{"formula": "TiFe", "sg": "Pm-3m", "xc": "DFT-r2SCAN", "longitudinal speed of sound [km/s]": 7.30, "transverse speed of sound [km/s]": 4.16, "Debye temperature [K]": 586, "measured": "Debye temperature = 529 K (CsCl type, Mossbauer lattice temperature from 78-295 K slope, bare Fe atom mass assumed, 57Fe Mossbauer recoil-free fraction)"}
{"formula": "amorphous silicon boron oxynitride (Si0.87B0.13O0.648N0.858)", "xc": "r2SCAN+rVV10", "remark": "a learned potential made the glass", "longitudinal speed of sound [km/s]": 8.41, "transverse speed of sound [km/s]": 4.91}
{"formula": "amorphous silicon boron magnesium oxynitride (Si0.68B0.22Mg0.1O0.442N0.898)", "xc": "r2SCAN+rVV10", "remark": "a learned potential made the glass", "longitudinal speed of sound [km/s]": 8.65, "transverse speed of sound [km/s]": 5.03}
{"formula": "amorphous silicon boron oxynitride (Si0.61B0.39O1.058N0.498)", "xc": "r2SCAN+rVV10", "remark": "a learned potential made the glass", "longitudinal speed of sound [km/s]": 6.87, "transverse speed of sound [km/s]": 3.93}
{"formula": "α-Ti", "sg": "P63/mmc", "xc": "OFR2", "longitudinal speed of sound [km/s]": 6.48, "transverse speed of sound [km/s]": 3.46, "Debye temperature [K]": 448, "measured": "longitudinal speed of sound = 6260 m/s (hcp), transverse speed of sound = 3.125 km/s (polycrystal, 295 K), Debye temperature = 415 K (α, A3)"}
{"formula": "cubic Si3N4", "xc": "r2SCAN+rVV10", "longitudinal speed of sound [km/s]": 13.1, "transverse speed of sound [km/s]": 8.24, "Debye temperature [K]": 1324, "measured": "longitudinal speed of sound = 12.55 km/s (cubic spinel (gamma), ceramic, Brillouin scattering), transverse speed of sound = 7.84 km/s (cubic spinel (gamma), ceramic, Brillouin scattering); Si3N4 (phase not stated): Debye temperature = 1248 K"}
{"formula": "tetragonal AgGaS2", "xc": "r2SCAN+rVV10", "longitudinal speed of sound [km/s]": 4.51, "transverse speed of sound [km/s]": 1.96, "Debye temperature [K]": 236, "measured": "Debye temperature = 255 K (single crystal)"}
{"formula": "Mn5Si3-type Zr5Si3", "xc": "LAK", "longitudinal speed of sound [km/s]": 6.67, "transverse speed of sound [km/s]": 4.00, "Debye temperature [K]": 487, "measured": "Debye temperature = 434 K (calorimetric, low-temperature specific heat)"}